First-principles data

Compound & Symmetry & System & Functional & Remark & Volume [Å³/atom] & experimental value \\
\hline
RuPt2Al4 & R-3m & -1% uniaxial strain along [0001] & HSE12s+SOC & - & 14.8 & - \\
hexagonal vanadium nickel antimonide V$_{2}$NiSb$_{2}$ & P$\bar{6}$m2, hexagonal & - & r²SCAN & - & 17.9 & - \\
W & Im-3m & +2.25% uniaxial strain along [110] & WC & - & 16.0 & unstrained W (Im-3m): volume = 15.85 Å³/atom (298 K, diffraction) \\
sulvanite-type copper tantalum telluride & - & - & r2SCAN+rVV10 & - & 25.7 & - \\
monoclinic Au$_{2}$SiSe$_{3}$ & Cc, monoclinic & - & PBEsol & - & 23.0 & - \\
CsICl2 & P63/mmc & - & r²SCAN & - & 53.5 & CsICl2 (R-3m): volume = 35.27 Å³/atom (diffraction) \\
tI32-BaGe$_{3}$ & - & - & r²SCAN & - & 24.6 & - \\
monoclinic cesium rubidium potassium chloride Cs$_{2}$Rb$_{3}$KCl$_{6}$ & C2/m, monoclinic & - & r2SCAN+rVV10 & - & 36.5 & - \\
orthorhombic Fe-Co-Al compound Fe$_{5}$Co$_{6}$Al & Immm, orthorhombic & - & r²SCAN & - & 11.4 & - \\
YN0.233S0.767 & Fm-3m & random alloy & r²SCAN & - & 19.7 & - \\
CdCrPuO6 & P-31c & - & r2SCAN+U & - & 12.7 & - \\
hexagonal Au-In-Sn compound AuInSn & P6$_{3}$mc, hexagonal & - & PET-OMat-S (machine-learned potential) & - & 25.5 & - \\
CrPt6Pb & P4/mmm & - & revTPSS & - & 15.6 & - \\
hexagonal molybdenum vanadium sulfide Mo$_{3}$VS$_{8}$ & P6$_{3}$/mmc, hexagonal & - & rVV10 & - & 18.3 & - \\
tetragonal Ti-Fe-Co-Ir compound Ti$_{6}$Fe$_{2}$Co$_{3}$Ir & I4mm, tetragonal & -1.5% biaxial strain in the (110) plane & PBEsol & - & 12.8 & - \\
Cu$_{2}$ZnSiSe$_{2}$S$_{2}$ & Pmn2$_{1}$, orthorhombic & random mixed crystal & r²SCAN & - & 19.5 & - \\
orthorhombic CdAsP & I2$_{1}$2$_{1}$2$_{1}$, orthorhombic & - & HSE06 & - & 23.9 & - \\
orthorhombic Nb-V-Pb compound NbV$_{2}$Pb$_{6}$ & C222, orthorhombic & - & PBEsol & - & 22.3 & - \\
chalcopyrite BeGeAs$_{2}$ & - & - & r²SCAN & - & 19.8 & - \\
ZrSi2O6 & C2/c & - & r²SCAN & - & 12.8 & - \\
cubic Co$_{4}$P$_{6}$N$_{12}$O & I$\bar{4}$3m, cubic & - & r²SCAN & not the ground state & 11.1 & - \\
orthorhombic Y$_{3}$GeTe$_{2}$ & Immm, orthorhombic & - & PET-OMat-S (machine-learned potential) & - & 28.3 & - \\
monoclinic cesium lithium chromium telluride CsLiCrTe$_{3}$ & P2$_{1}$/m, monoclinic & - & r2SCAN+rVV10 & - & 31.1 & - \\
monoclinic diphosphorus pentaselenide & P2$_{1}$/c, monoclinic & - & PBE & - & 32.6 & volume = 26.97 Å³/atom (295 K, diffraction) \\
tetragonal iron silicide Fe$_{5}$Si & P4/mmm, tetragonal & - & r²SCAN & - & 11.5 & - \\
tetragonal silver manganese tin telluride Ag$_{2}$MnSnTe$_{4}$ & I$\bar{4}$2m, tetragonal & - & r2SCAN+rVV10 & - & 32.4 & - \\
Sc14ZrIn & Amm2 & - & r²SCAN & - & 24.4 & - \\
roquesite (copper indium disulfide) & - & - & PET-OMat-S (machine-learned potential) & - & 21.7 & volume = 21.04 Å³/atom (diffraction) \\
tetragonal Au-Cu-Bi compound Au$_{2}$CuBi & P4/mmm, tetragonal & - & MS0 & - & 18.5 & - \\
monoclinic La$_{4}$RuSe$_{2}$S & P2/m, monoclinic & - & r2SCAN+rVV10 & - & 27.4 & - \\
orthorhombic Mn-Co-Pt-Ni compound Mn$_{3}$Co$_{2}$PtNi$_{2}$ & Fmm2, orthorhombic & -2.4% biaxial strain in the (001) plane & r²SCAN & doubtful: it relaxed to a cell whose proportions differ from the given one's by over 8% & 12.2 & - \\
monoclinic niobium diphosphide & C2/m, monoclinic & -1% biaxial strain in the (010) plane & HISS & - & 15.3 & - \\